DFT results

formula  symmetry  case  functional  remark  result  lab value
Ni3FeSn2(PO4)6  No. 146  -  r2SCAN+U  -  g(EF) 0.25 per eV per atom  -
Rb2AcF5  No. 63  -  DFT-r2SCAN  -  enthalpy of formation -3.65 eV atom⁻¹  -
PtSnS4  No. 10  -  r2SCAN+rVV10 and r2SCAN  -  effective longitudinal optical phonon frequency 28 meV  -
Cs4Co3F10  No. 2  -  r2SCAN+U  -  ΔE_hull 0.0 meV atom⁻¹; calculated density 4.77 g/cm3  -
AlB2-type ZrB2  -  dilute Mg impurity  DFT-r2SCAN  -  dilute heat of solution of Mg -0.46 eV; E_sol(Mg) at the solubility limit 0.08 eV; misfit volume of Mg -1.8 Å³  -
TlAgPuCl6  No. 163  -  r2SCAN+rVV10 shifted to the HSE06 gap  -  RI at 589 nm (polarization ⊥ c) 1.88; refractive index nc at 589 nm 1.95  -
CrNiP2  No. 26  -  DFT-r2SCAN  -  maximum local spin magnetic moment μ_spin within a sphere 1.60 μ_B; ΔE (lowest non-altermagnetic order minus lowest altermagnetic order) -114 meV per magnetic atom  -
ordered BaGa2.5Al1.5  No. 72  -  DFT-r2SCAN  -  minimum gallium–aluminum bond distance d_min 2.64 Å; first-neighbor distance r(Ga–Ga) 2.67 Å; minimum barium–gallium bond distance d_min 3.45 Å  -
Sc3As  No. 63  -  DFT-r2SCAN  metallic, and in good metals electrons carry most of the heat  bulk/shear modulus ratio 1.58; speed of sound (longitudinal) 5.91 km s⁻¹; shear sound velocity 3.46 km s⁻¹; vm 3.84 km s⁻¹; characteristic Debye temperature Θ 411 K; κ_min 0.92 W m⁻¹ K⁻¹  -
AgAlGeS4  No. 5  -  DFT-r2SCAN  doubtful  directionally averaged hole effective mass (harmonic mean) 2.238 m₀  -
CuMnCr4S8  No. 216  absolute temperature 300 K  DFT-r2SCAN  -  phonon frequency below which 50% of the heat is carried 51 cm-1; phonon frequency below which 90% of the heat is carried 118 cm-1  -
BiRuO4  No. 7  -  DFT-r2SCAN  -  molecular-field ordering temperature 611 K; Weiss temperature θW -537 K; width of the magnon spectrum 143 meV; maximum spin wave speed c_max 61 km s⁻¹  -
CaLaFeSnO6  Pc  -  r2SCAN+U  -  molecular-field ordering temperature 43 K; Weiss temperature θW -113 K  -
C10H6S2  No. 2  P = 0.5 GPa  r2SCAN+D3(BJ)  -  volume per atom 10.7 A^3/atom  C10H6S2 (P-1) at ambient pressure: volume 11.80 Å³/atom (298 K, diffraction)
YZr4O9 (203) surface  No. 1  Zr2O4 termination above YZrO3, from the bulk band edges  DFT-r2SCAN  -  surface EA 2.24 eV  -
VIrCo  No. 194  -  DFT-HSE06  -  lowest optical phonon frequency at Γ (imaginary shown as negative) 129.3 cm-1  -
LaRh6Ge4  No. 187  -  DFT-r2SCAN  -  single-crystal elastic constant C11 296 GPa; single-crystal elastic constant C12 128 GPa; single-crystal elastic constant C13 147 GPa; single-crystal elastic constant C33 272 GPa; single-crystal elastic constant C44 92.0 GPa  -
PtSeTe  No. 164  -  r2SCAN+D3(BJ)  -  a 3.904 Å; lattice constant c 20.42 Å  -
La5FeAg2  Pbam  -  DFT-r2SCAN  -  net magnetization 0.00 μB/atom  -
TiNb3C2N2  No. 160  neutral V_N defect (next to 3 Nb and 3 Ti), calculated in a cell of 32 atoms  TASK  -  average DOS within approximately ±0.4 eV of the Fermi level 0.309 states/eV per atom  -
W3Si2O13  P-1  -  r2SCAN+U  -  calculated density 5.22 g/cm3; E_hull (compound itself excluded from the hull) 38 meV atom⁻¹  -
PdAgSn2  P-3m1  (10-10) surface, 10.8 Å film  DFT-PBEsol  -  vacuum work function 4.27 eV  -
RbLiHgF4  No. 11  -  DFT-r2SCAN  -  valence-band separation Ev1 − Ev2 0.00 eV  -
Mo2TaSe2Te4  P3m1  on the lattice of Mo2VSe2Te4  rev-vdW-DF2  -  average DOS within approximately ±0.2 eV of the Fermi level 0.519 states/eV per atom  -